First-principles data

Calculations on La2ScPd3Ga4 (P-4m2) with DFT-r2SCAN yield a bulk modulus of 94 GPa.

Calculations on Co2TaO6 (P42/mnm) with DFT-r2SCAN yield a bulk modulus of 259 GPa.

Calculations on Sc4Mg3 (I4/mmm) with DFT-r2SCAN yield a bulk modulus of 50 GPa.

With DFT-HSE06, we obtain for CaSc2Au3 (P4/mmm) a bulk modulus of 84 GPa.

Calculations on Zr3GeN2 (P63/mmc) with DFT-r2SCAN yield a bulk modulus of 193 GPa.

With DFT-r2SCAN, we obtain for BaGe2P2 (P42mc) a bulk modulus of 54 GPa.

With MACE-MPA-0 (machine-learned potential), we obtain for NaHgPbSb (F-43m) a bulk modulus of 29 GPa.

Calculations on Sc3Ga2Al (P4/mmm) with DFT-r2SCAN yield a bulk modulus of 82 GPa.

Calculations on calcium indate (Fd-3m) with DFT (LDA) yield a bulk modulus of 140 GPa.

Calculations on FGT (P63/mmc) with r2SCAN+rVV10 yield a bulk modulus of 52 GPa.

With DFT-r2SCAN, we obtain for LaScZn2 (P4/mmm) a bulk modulus of 62 GPa.

Calculations on Sr2Pd4Zn3Ga (P-4m2) with DFT-r2SCAN yield a bulk modulus of 83 GPa.

In experiments on CaMg(CO3)2 (R-3), the bulk modulus is 94.8 GPa (Voigt-Reuss-Hill average of ultrasonic constants). With PBEsol, Reuss's bound at 300 K, on the crystal relaxed again in that, we obtain for dolomite calcium magnesium carbonate (R-3) a bulk modulus of 85 GPa.

With DFT-r2SCAN, we obtain for La3Ag2NiSn3 (P-62m) a bulk modulus of 70 GPa.

With PET-OMat-S (machine-learned potential), we obtain for MgW5Se8 (F-43m) a bulk modulus of 109 GPa.

With r2SCAN+U, we obtain for SrInMoF6 (P-31c) a bulk modulus of 25 GPa.

Calculations on TaMoFe4 (F-43m) with DFT-r2SCAN yield a bulk modulus of 204 GPa.

With r2SCAN+U, we obtain for In2MoSbO8 (Cmmm) a bulk modulus of 197 GPa.

Calculations on iron palladium (P4/mmm) with DFT-r2SCAN yield a bulk modulus of 173 GPa.

With DFT-r2SCAN, we obtain for Bi2Pd3O8 (C2/m) a bulk modulus of 135 GPa.

With DFT (LDA), we obtain for HfVTe4 (P-3m1) ((1+1) SL) a bulk modulus of 44 GPa.

Calculations on ScAgBi2 (P4/nmm) with r2SCAN+rVV10 yield a bulk modulus of 69 GPa.

With DFT-r2SCAN, we obtain for Ba2La3Ti2Nb2O15 (P-3c1) a bulk modulus of 135 GPa.

Calculations on La2NiIr4As3 (P-4m2) with DFT-r2SCAN yield a bulk modulus of 172 GPa.

Calculations on ordered Ga1.5Al0.5O3 (R-3) with DFT-r2SCAN yield a bulk modulus of 240 GPa.

As measured, MnWO4 (P2/c) has a bulk modulus of 131 GPa (single crystal, high-pressure single-crystal diffraction of Macavei and Schulz). Calculations on MnWO4 (P2/c) with r2SCAN+rVV10 yield a bulk modulus of 145 GPa.

With DFT-r2SCAN, we obtain for AgTaP2O6(P2O7) (P212121) a bulk modulus of 36 GPa.

With r2SCAN+rVV10, we obtain for La3Se4 (I-43d) a bulk modulus of 72 GPa.

Calculations on K2HfReO6 (R-3m) with r2SCAN+rVV10 yield a bulk modulus of 116 GPa.

Calculations on Mn2MoF7 (Cc) with r2SCAN+U yield a bulk modulus of 51 GPa.

Calculations on Pd2As2O7 (C2/c) with DFT-r2SCAN yield a bulk modulus of 55 GPa.

With DFT-r2SCAN, we obtain for Ti2AlSb3 (P-4m2) a bulk modulus of 98 GPa.